Task: estimate the r2SCAN+rVV10 result for 2H-tungsten disulfide.
Answer: ΔE_f -0.92 eV per atom
In the lab, it shows a formation enthalpy of -259.4 kJ/mol (thermochemical tables).

Task: estimate the isotropic Eliashberg theory in r2SCAN result for Sc₃SiS₂ in Immm.
Answer: isotropic Eliashberg T_c 0.0 K

Q: What does r²SCAN give for PdAu2Sn2Sb2 in C2/m?
A: The density of states at the Fermi level with spin-orbit coupling is 0.43 per eV per atom.

Q: What does r2SCAN+rVV10 give for C₉H₈CuN₄O₃ in P-1?
A: The elastic tensor component C44 is 15.6 GPa, the elastic tensor component C55 is 7.9 GPa, the elastic tensor component C66 is 9.1 GPa, the elastic tensor component C14 is 0.9 GPa, the elastic tensor component C15 is 0.7 GPa and the elastic tensor component C16 is 1.0 GPa.

Q: What does r²SCAN give for La₃Ni₂Ge₄ in C2/m?
A: The La 5d contribution to N(E_F) in states per eV per La atom is 0.59, the La 4f contribution to N(E_F) in states per eV per La atom is 0.062, the Ni 3d contribution to N(E_F) in states per eV per Ni atom is 0.70, the Ge 4s contribution to N(E_F) in states per eV per Ge atom is 0.017 and the Ge 4p contribution to N(E_F) in states per eV per Ge atom is 0.36.

Q: What does rVV10 give for Ge2Se in P21/m?
A: The unit cell dimension a is 4.174 Å, the b is 3.874 Å, the lattice constant c is 9.831 Å, the mass density is 4.793 g/cm3, the mean nearest-neighbor separation is 2.467 Å and the average bond length from Ge to its 4 closest atoms is 2.498 Å.

Q: What does rVV10 give for Rb₂PdCl₃I in Amm2 (remark: doubtful)?
A: The hole effective mass (harmonic mean over directions) is 2.042 m0.

Task: estimate the r²SCAN result for PuCu6Al6 in Immm.
Answer: average net Bader charge per Pu atom 1.03 e, average net Bader charge per Cu atom -0.98 e and average net Bader charge per Al atom 0.80 e

Task: estimate the r²SCAN result for cubic Laves phase GdIr₂(110) surface (terminated by GdIr over Ir and, on the other side, terminated by Ir over GdIr).
Answer: average surface energy of the two slab faces 2.25 J m⁻² and mean direction-averaged surface stress (tensile positive) 2.2 N/m

Task: estimate the r²SCAN result for Mg₆Pt₂Au in P-3m1.
Answer: unscreened intraband plasma energy 5.90 eV, smallest principal Drude plasma energy ħω_p 4.58 eV, position of the lowest plasmon resonance 12.54 eV, LSPR quality factor −ε′/ε″ (λ = 633 nm) 1.1, total solar absorptance of an opaque surface 26 % and visible light transmittance of a 10 nm film 30 %

Q: What does HSE06+D3(BJ) give for a two-dimensional crystal of PbCdBr₂I₂ in C2/m (1 layer) (remark: doubtful: it includes the strain energy of another functional's geometry)?
A: The ΔE_f is -0.97 eV per atom.

Q: What does r2SCAN+rVV10 give for ZnVO₃(010) surface in Cmcm (5.1 Å film)?
A: The maximum site-projected spin moment is 0.742 Bohr magnetons.

Q: What does GGA-PBEsol give for TiNb₅Co₁₆Al₂ in Fmmm (remark: doubtful: the average over energy may be far from the value at the Fermi level itself, and can even change the other way)?
A: The N(E) within ~0.4 eV of E_F is 0.850 states/eV per atom.

Task: estimate the r2SCAN with HSE06 band edges result for a F_S center in Mg₂CdS₃ in Fdd2 (site 16b at 0.01 0.08 0.88, in the growth that favours it most).
Answer: energy of formation for net charge +1 with the electron chemical potential at the VBM -0.85 eV and energy of formation for net charge -1 with the electron chemical potential at the VBM 4.39 eV

Q: What does a photodiode's simulation (drift-diffusion from r2SCAN+rVV10 and HSE06, with an input set by hand) give for RuAs₄ in C2/c (wavelength: 980, thickness: 1000, diameter: 20, bias: 1, gap: HSE06, bands: hse06, shift: -0.28) (remark: with an input set by hand)?
A: The bandwidth (BW) as a photodiode is 19.86 GHz, the quantum efficiency at a wavelength of 980 nm is 72 %, the η × f_3dB is 14.28 GHz and the photodiode saturation current density is 2174.7 A/cm².

Task: estimate the r²SCAN result for GeP₄ in P2₁/c.
Answer: unscreened intraband plasma energy 2.04 eV, smallest principal Drude plasma energy ħω_p 1.58 eV, total solar absorptance of an opaque surface 52 %, visible light transmittance of a 10 nm film 21 %, spectral width of the indefinite-permittivity range 0.00 eV and mean imaginary dielectric constant ε₂ due to interband transitions at wavelengths of 800 to 2500 nm 18

Q: What does r2SCAN+rVV10 give for Ba₂SnSe₃F₂ in Pnma?
A: The calculated minimum direct band gap is 2.19 eV and the calculated band gap in the presence of spin-orbit coupling is 2.06 eV.
Experimentally, Ba2SnSe3F2 (orthorhombic) has a band gap of 2.49 eV.

Q: What does r²SCAN give for CoRu₂B₂ in P4/mbm?
A: The highest spin moment in any atom-centred sphere is 1.17 Bohr magnetons and the energy by which the best altermagnetic configuration is favored over the best non-altermagnetic one is -4.4 meV per magnetic atom.

Task: estimate the r²SCAN result for BaRuAl₄ in Pmma.
Answer: density of states at the Fermi energy 0.54 per eV per atom

Q: What does HSE give for ordered CaCuAs₀.₅Sb₀.₅(11-20) surface in P-6m2 (6.4 Å film)?
A: The calculated band gap is 1.02 eV.

Task: estimate the r²SCAN result for MgAlCrS₄ in Imma (at 600 K).
Answer: frequency ω at which the normalized cumulative κ_L reaches 50% 68 1/cm and frequency ω at which the normalized cumulative κ_L reaches 90% 201 1/cm

Q: What does HSE give for Al₂WO₆ in P321?
A: The calculated band gap is 4.06 eV.

Task: estimate the r²SCAN result for Lu₃O₄F(001) surface in C2/m.
Answer: valence band maximum below the vacuum level 6.35 eV

Q: What does r2SCAN+rVV10 give for CsAlP₂Se₃S₄ in C2?
A: The convex hull distance ΔE_hull is 3 meV atom⁻¹, the cohesive energy is 3.60 eV per atom and the mass density is 3.29 g/cm3.

Task: estimate the r2SCAN+rVV10 result for CrIr₂O₇ in P2₁.
Answer: ΔE_f -1.16 eV per atom

Task: estimate the GGA-PBEsol result for a neutral La_Mg center in BaMg₂LaCo in P4/mmm (30-atom cell, from the pure elements).
Answer: ΔE_f 0.41 eV

Q: What does HSE give for ordered Mg₀.₅Hg₀.₅Te in P3m1?
A: The calculated minimum direct band gap is 1.03 eV, the calculated band gap in the presence of spin-orbit coupling is 0.74 eV and the calculated E_g^dir (with SOC) is 0.74 eV.

Q: What does r²SCAN give for CsNa₂BiBr₆ in R3 (-1.2% biaxial strain in the (0001) plane)?
A: The ε_zz (z normal to the (0001) plane) is 1.121 %.

Task: estimate the r²SCAN result for Ca₂Ir₃Al₉ in C2/c.
Answer: average net Bader charge per Ca atom 1.31 e, average net Bader charge per Ir atom -4.95 e and average net Bader charge per Al atom 1.36 e

Task: estimate the r²SCAN result for MnNi₆Rh in P4/mmm.
Answer: magnetic moment on the manganese atom 3.65 Bohr magnetons and magnetic moment on the rhodium atom 0.97 Bohr magnetons

Task: estimate the r2SCAN+DMFT at 600 K with J = 0.95 eV and a fixed double counting, paramagnetic result for MoMn₂C in Pnma (j: 0.95, double counting: fixed, bands: r2scan, kelvin: 600).
Answer: energy gap from paramagnetic DMFT 0.0 eV, largest long-lived local moment along one axis in paramagnetic DMFT 1.18 Bohr magnetons and maximum instantaneous local moment along a single axis (DMFT) 2.42 Bohr magnetons

Q: What does HSE give for Mg3S2Te in P-3m1 (-3% uniaxial strain along [11-20])?
A: The average transverse strain is 0.719 %.